Simulation summary

crystal, symmetry, theory, remark, energy of formation [eV/atom], lab value
ZrTi3N, Cmcm, DFT-r2SCAN, -, -0.78, -
RhTa3, "Pm-3n, No. 223", DFT-HSE06, doubtful: it includes the strain energy of another functional's geometry, -0.44, -
AlCoCu2O4, "P-3m1, No. 164", RPA@r²SCAN, -, -1.70, -
BMg2Pd2Pt4, "I4/mmm, No. 139", DFT (LDA), doubtful: it includes the strain energy of another functional's geometry, -0.65, -
α-C3Mg2, -, r²SCAN+rVV10, -, 0.06, formation enthalpy 79.5 kJ/mol (quoted from the NIST-JANAF tables)
MgCo2, P63/mmc, DFT-r2SCAN, -, 0.02, -
NbS2H, R3m, rev-vdW-DF2, -, -0.99, -
Ag3Sc2SnSe6, C2/m, DFT-r2SCAN, -, -0.92, -